First-principles data

According to HSE, Ca3USc2P6 [C2/m] has a calculated VBM–CBM gap of 1.4 eV. According to r²SCAN, Zr$_2$RhZn intermetallic [Amm2] has a calculated VBM–CBM gap of 0.0 eV. According to GW (G0W0 from r2SCAN), ZrI$_2$ (zirconium iodide) [P6$_3$/mmc] (start: r²SCAN) has a calculated VBM–CBM gap of 0.8 eV. When ZrI2 (α (β-MoTe2 type), P21/m) is measured, the band gap is 0.1 eV (approximate, electrical). According to HSE, TlPbI3 [Pnma] has a calculated VBM–CBM gap of 3.0 eV. In the lab, TlPbI3 (Cmcm) shows a band gap of 2.3 eV. At the HSE level, Cd$_6$STe$_5$ [C2/m] shows a calculated VBM–CBM gap of 0.0 eV. At the HSE level, Rb$_3$KCe$_2$Se$_6$ (rubidium potassium cerium selenide) [C2/m] shows a calculated VBM–CBM gap of 1.7 eV. According to HSE, BeOsGe [I4mm] (on the lattice of BeOsSi) has a calculated VBM–CBM gap of 1.0 eV. According to r2SCAN+rVV10, Ta$_4$Mo$_3$Te$_{14}$ (tantalum molybdenum telluride) [P-62c] (remark: without spin-orbit coupling) has a calculated VBM–CBM gap of 0.1 eV. At the r²SCAN level, SmCuPb intermetallic [P6$_3$mc] (remark: 4f levels left out) shows a calculated VBM–CBM gap of 0.0 eV. According to DD-RSH-CAM with spin-orbit coupling, LiSrP (lithium strontium phosphide) [P-6m2] has a calculated VBM–CBM gap of 1.7 eV. At the HSE level, Ba$_3$NbO$_6$ (barium niobium oxide) [P1] shows a calculated VBM–CBM gap of 2.4 eV. According to HSE, La$_2$HfO$_2$ (lanthanum hafnium oxide) [I4/mmm] has a calculated VBM–CBM gap of 0.0 eV. According to HISS, Ir$_4$Co$_5$ intermetallic [I4/mmm] has a calculated VBM–CBM gap of 0.0 eV. According to HSE, BaSrMgSi$_2$O$_7$ [P2$_1$] has a calculated VBM–CBM gap of 6.3 eV. According to SOGGA11, SrGeF [R-3m] (remark: doubtful: it relaxed to a cell whose proportions differ from the given one's by over 8%) has a calculated VBM–CBM gap of 0.5 eV. According to HSE12s, wurtzite BeO [P6$_3$mc] has a calculated VBM–CBM gap of 9.9 eV. As measured, BeO (P63mc) has a band gap of 10.6 eV. At the r²SCAN level, FeAl intermetallic [P4/mmm] shows a calculated VBM–CBM gap of 0.0 eV. Experimentally, FeAl (Pm-3m) has a band gap of 0 eV (metallic, no gap). According to HSE, ThOS [P4/nmm] (on the r2SCAN structure) has a calculated VBM–CBM gap of 2.0 eV. Experimentally, ThOS (P4/nmm) has a band gap of 2.22 eV (single crystal, single-crystal optical absorption). At the r²SCAN level, Ba$_2$AcNpO$_6$ (barium actinium neptunium oxide) [P2$_1$/c] shows a calculated VBM–CBM gap of 1.2 eV. At the r²SCAN level, Y$_5$Ge$_3$ (yttrium germanide) [P6$_3$/mcm] shows a calculated VBM–CBM gap of 0.0 eV. Measurements on it find a band gap of 0 eV (metallic, no gap). According to HSE, Cs$_2$GeCl$_5$I [I4mm] (+1.5% biaxial strain in the (110) plane, other dimensions held) has a calculated VBM–CBM gap of 2.3 eV. According to HSE, CuSCN [P6$_3$mc] has a calculated VBM–CBM gap of 3.5 eV. As measured, it has a band gap of 3.6 eV. At the GGA-PBEsol level, a (101) slab of VMo$_4$Ge$_3$ (vanadium molybdenum germanide) [I4/mcm] (10.9 Å film) shows a calculated VBM–CBM gap of 0.0 eV. According to r2SCAN+D3(BJ), Al$_2$PAsO$_8$ [Cmmm] has a calculated VBM–CBM gap of 2.8 eV. At the MS-B86bl level, the (11-20) surface of TiCrC [R3m] (5.9 Å film) shows a calculated VBM–CBM gap of 0.0 eV. According to HSE, BiO(IO$_3$) [Pca2$_1$] (on the r2SCAN+rVV10 structure) has a calculated VBM–CBM gap of 3.5 eV. Measurements on BiO(IO3) (Pca21) find an optical gap of 3.17 eV (powder, indirect, hydrothermal 72 h, 52 nm crystallites, diffuse reflectance Tauc plot). According to r²SCAN, Zr$_{12}$TiIn$_3$ intermetallic [P4/mmm] has a calculated VBM–CBM gap of 0.0 eV. At the HSE level, a (11-20) slab of WAlN$_2$ (tungsten aluminum nitride) [P3m1] (4.5 Å film) shows a calculated VBM–CBM gap of 0.5 eV. At the mTASK level, Mg$_2$Ag$_2$AsP [P4mm] (1 + 1 superlattice) shows a calculated VBM–CBM gap of 0.4 eV. According to M06, θ-Al$_2$O$_3$ has a calculated VBM–CBM gap of 7.6 eV. When it is measured, the band gap is 7.4 eV (θ). According to r²SCAN, TaVO$_5$ (tantalum vanadium oxide) [P2$_1$/c] has a calculated VBM–CBM gap of 2.6 eV. According to HSE, Zr$_3$Fe$_3$NiGe$_2$ (zirconium iron nickel germanide) [P-62m] has a calculated VBM–CBM gap of 0.0 eV.